DFT results

Within r²SCAN+rVV10, amorphous Zn–In–Ga–O (29.9 at.% Zn, 13.8 at.% In, 2.3 at.% Ga and 54 at.% O) (remark: a learned potential made the glass) is found to have a density ρ of 6.044 g/cm³, a Young modulus of 95.408 GPa, a ⟨CN_cation⟩ of 4.569, an average bond distance of 2.040 Å and an energy of formation from the elements of -1.649 eV/atom.
NdBiPtO6 (P321) (no spin) was studied in r²SCAN+rVV10, where its density ρ equals 8.68 g/cm³.
Within r²SCAN+rVV10, ordered In0.5Ga0.5S (R3m, #160) is found to have a density ρ of 4.33 g/cm³, a signed distance to the hull of all other phases (positive above) of 44 meV/atom and a cohesive energy per atom of 3.65 eV/atom.
Ag23CuP8O32 (I-4, #82) was studied in HSEsol, where its density ρ equals 6.51 g/cm³ and its signed distance to the hull of all other phases (positive above) equals 25 meV/atom.
Within r2SCAN, Zn3PdTi12 (P4/mmm, #123) is found to have a density ρ of 5.61 g/cm³.
Within HSE06+D3, Y2SeSCl2 (Pmm2) is found to have a density ρ of 3.531 g/cm³, a ⟨dNN⟩ of 2.688 Å, an average distance between S and its 4 nearest neighbours of 2.765 Å and an average distance between Se and its 4 nearest neighbours of 2.802 Å.
magnesiocoulsonite (V2MgO4) (uniaxial strain ε = -0.8% along [001]) was studied in r2SCAN (remark: not the ground state), where its density ρ equals 4.277 g/cm³, its ⟨dNN⟩ equals 1.974 Å, its minimum first-shell coordination distance d_min of O equals 1.958 Å, its first-shell O bond distance (max.) equals 2.022 Å and its mean ε_trans equals 0.400 %. In the lab, unstrained V2MgO4 (magnesiocoulsonite, spinel, Fd-3m) shows a density of 4.31 g/cm³ (natural mineral).
Fe4O5 (Cmcm, #63) was studied in r2SCAN, where its density ρ equals 5.73 g/cm³, its signed distance to the hull of all other phases (positive above) equals 90 meV/atom, its cohesive energy per atom equals 5.16 eV/atom and its density of states at the Fermi level equals 0.23 per eV per atom.
TlHgN3O6 (R3, #146) was studied in HSE06, where its density ρ equals 5.370 g/cm³, its ⟨dNN⟩ equals 1.516 Å, its lattice parameter a equals 7.838 Å, its c-axis length equals 9.468 Å and its Hg-site bond length averaged over the 9 nearest neighbours equals 2.583 Å. As measured, it has a = 7.73 Å (powder X-ray diffraction).
Within r2SCAN, TaCdZnN3 (Cm, #8) (m/n superlattice, m = 2, n = 2) is found to have a density ρ of 7.897 g/cm³, a ⟨dNN⟩ of 1.997 Å, a lattice parameter a of 5.929 Å, a lattice constant b of 10.16 Å, a c-axis length of 11.19 Å and a cell angle beta (conventional cell) of 90.36 degrees.
Within r²SCAN+rVV10, amorphous Hf–Ta–Si–Y–O (17.5 at.% Hf, 8.1 at.% Ta, 4.5 at.% Si, 2.3 at.% Y and 67.6 at.% O) (remark: a learned potential made the glass) is found to have a density ρ of 7.751 g/cm³, a Young modulus of 118 GPa, a ⟨CN_cation⟩ of 5.85, an average bond distance of 2.044 Å and an energy of formation from the elements of -3.43 eV/atom.
Within r²SCAN+rVV10, Cu2Rh3Sb (P-3m1, #164) is found to have a density ρ of 11.15 g/cm³, a signed distance to the hull of all other phases (positive above) of 3 meV/atom, a cohesive energy per atom of 4.97 eV/atom and a density of states at the Fermi level of 0.65 per eV per atom.
RbNa7(C2O4)4 (P1) was studied in r²SCAN+rVV10, where its density ρ equals 2.60 g/cm³ and its cohesive energy per atom equals 5.29 eV/atom.
Ta6BaO16 (Cm, #8) was studied in r2SCAN, where its density ρ equals 8.12 g/cm³ and its cohesive energy per atom equals 7.30 eV/atom.
Within r²SCAN+rVV10, PtFeNb6 (Pm-3, #200) is found to have a density ρ of 9.95 g/cm³, a signed distance to the hull of all other phases (positive above) of 22 meV/atom, a cohesive energy per atom of 6.69 eV/atom and a density of states at the Fermi level of 0.70 per eV per atom.
Within r²SCAN+rVV10, amorphous Zn–Ga–Sn–In–O (20.8 at.% Zn, 9.7 at.% Ga, 8.9 at.% Sn, 3 at.% In and 57.6 at.% O) (remark: a learned potential made the glass) is found to have a density ρ of 5.929 g/cm³, a Young modulus of 100.062 GPa, a ⟨CN_cation⟩ of 4.768, an average bond distance of 2.003 Å and an energy of formation from the elements of -1.735 eV/atom.
PaRb4O5 (I4, #79) was studied in r2SCAN, where its density ρ equals 5.09 g/cm³.
Within r²SCAN+rVV10, VSbP (Pmma, #51) is found to have a density ρ of 5.95 g/cm³, a signed distance to the hull of all other phases (positive above) of 206 meV/atom, a cohesive energy per atom of 4.17 eV/atom and a density of states at the Fermi level of 0.51 per eV per atom.
Within r2SCAN, YMn6Sn6 (P6/mmm) is found to have a density ρ of 7.35 g/cm³, a signed distance to the hull of all other phases (positive above) of 4 meV/atom, a cohesive energy per atom of 3.50 eV/atom and a density of states at the Fermi level of 0.63 per eV per atom.
Within r²SCAN+rVV10, amorphous Al–La–Ta–O (19.2 at.% Al, 12.4 at.% La, 6 at.% Ta and 62.4 at.% O) (remark: a learned potential made the glass) is found to have a density ρ of 5.361 g/cm³, a Young modulus of 99.347 GPa, a ⟨CN_cation⟩ of 5.535, an average bond distance of 2.139 Å and an energy of formation from the elements of -3.403 eV/atom.
Within r2SCAN, bismuth oxysulfide (C2/c, #15) is found to have a density ρ of 7.93 g/cm³.
PdNa2Br6 (P21/c, #14) was studied in r²SCAN+rVV10, where its density ρ equals 4.44 g/cm³, its signed distance to the hull of all other phases (positive above) equals -17 meV/atom and its cohesive energy per atom equals 2.71 eV/atom.
Within PBEsol, Pb2Se7O16 (P1, #1) is found to have a density ρ of 4.70 g/cm³ and a signed distance to the hull of all other phases (positive above) of 28 meV/atom.
Within r2SCAN, Mn3P (I4/mmm, #139) is found to have a density ρ of 6.85 g/cm³, a signed distance to the hull of all other phases (positive above) of 164 meV/atom, a cohesive energy per atom of 3.52 eV/atom and a density of states at the Fermi level of 0.50 per eV per atom. Experiment gives Mn3P (I-4) a density of 6.698 g/cm³ (X-ray).